Within LDA, chalcopyrite InCuTe2 is found to have a volume of 29.3 Å³ per atom. In the lab, InCuTe2 (I-42d) shows a volume of 29.33 Å³/atom (diffraction).

Within r2SCAN, wolframite-type MoMgO4 [P2/c] (at a pressure of 2 GPa) is found to have a volume of 10.7 Å³ per atom. In the lab, MoMgO4 (C2/m) at ambient pressure shows a volume of 13.23 Å³/atom (293 K, diffraction).

Al2CuIr [Cmme] (at a pressure of 6 GPa) was studied in optB88-vdW, where its volume equals 13.4 Å³ per atom.

Within r2SCAN, RhSbS3 [Pnma] is found to have a volume of 20.1 Å³ per atom.

CaHg3F8 [Pm-3m] was studied in r2SCAN, where its volume equals 14.1 Å³ per atom.

TaCo4B2 [Cmmm] was studied in r2SCAN, where its volume equals 9.9 Å³ per atom.

ordered InAs0.25P0.75 [P63mc] was studied in r²SCAN+rVV10, where its volume equals 26.1 Å³ per atom.

Within HISS, Mo4W3Ta [Pmmm] (ε_biax = -1.5% in the (100) plane) is found to have a volume of 15.4 Å³ per atom.

Within PBEsol, Ca4As2HBr [R-3m] is found to have a volume of 24.5 Å³ per atom.

Within r2SCAN, Pd3IrTi4 [P4/mmm] is found to have a volume of 15.3 Å³ per atom.

Y2Si3N6 [C2/m] was studied in r2SCAN, where its volume equals 12.5 Å³ per atom.

Within r2SCAN, VTaSi4 [P4/mmm] (periodic 1/1 multilayer) is found to have a volume of 13.6 Å³ per atom.

NbSnCoO6 [Pnc2] was studied in r²SCAN+U+rVV10, where its volume equals 11.1 Å³ per atom.

Within r2SCAN, AlSc2YC [P4/mmm] is found to have a volume of 20.0 Å³ per atom.

Sc4Ge4NO2F27 [P1] was studied in r²SCAN+rVV10, where its volume equals 11.6 Å³ per atom.

Within PBEsol, Al4Cu5Ta [P4/mmm] is found to have a volume of 13.2 Å³ per atom.

ordered Cs1.5K0.5Te [P-4m2] was studied in r2SCAN, where its volume equals 56.9 Å³ per atom.

Within r2SCAN, ZnCa4Si7 [Fmm2] is found to have a volume of 20.5 Å³ per atom.

Within r2SCAN, RbAg3Ca4F12 [Im-3] is found to have a volume of 15.8 Å³ per atom.

Hf2RuPdP2 [P-4m2] was studied in LDA, where its volume equals 17.0 Å³ per atom.

Within r²SCAN+rVV10, C7H5Br2NO2 [P-1] (ε_[001] = -1%, uniaxial) is found to have a volume of 11.8 Å³ per atom. When unstrained C7H5Br2NO2 (P-1) is measured, the volume is 12.35 Å³/atom (293 K, diffraction).

Within r²SCAN+D3(BJ)-ATM, TiNa2Cs2Te4 [C222] is found to have a volume of 41.7 Å³ per atom.

Within r²SCAN+rVV10, MgCaTe2 [R-3m] is found to have a volume of 28.9 Å³ per atom.

Ir3CoLa2As4 [P-4m2] was studied in r2SCAN, where its volume equals 18.6 Å³ per atom.

Within rSCAN, rock-salt GaN [Fm-3m] is found to have a volume of 9.4 Å³ per atom. In the lab, GaN (P63mc) shows a volume of 11.52 Å³/atom (diffraction).

VNi2Ga [P4/mmm] was studied in PBEsol, where its volume equals 11.7 Å³ per atom. Experimentally, VNi2Ga (Fm-3m) has a volume of 12.23 Å³/atom (diffraction).

ordered AlAs0.75Sb0.25 [Pmm2] was studied in GFN1-xTB (tight binding), where its volume equals 22.5 Å³ per atom.

Within LDA, V2WMo [Fm-3m] (at 3 GPa) is found to have a volume of 13.6 Å³ per atom.

Within r2SCAN, Mg2Cu2Si [C2/c] is found to have a volume of 15.3 Å³ per atom.

Within PET-OMat-S (machine-learned potential), Cu12NbTi2 [I4/m] is found to have a volume of 12.8 Å³ per atom.

Within WC, ordered Si0.5Ge0.5 [P-6m2] is found to have a volume of 21.3 Å³ per atom.

AlCuTi2 [Pmmm] (at a pressure of 4 GPa) was studied in EAM (force field) (remark: doubtful: it relaxed to a cell whose proportions differ from the given one's by over 8%), where its volume equals 15.5 Å³ per atom.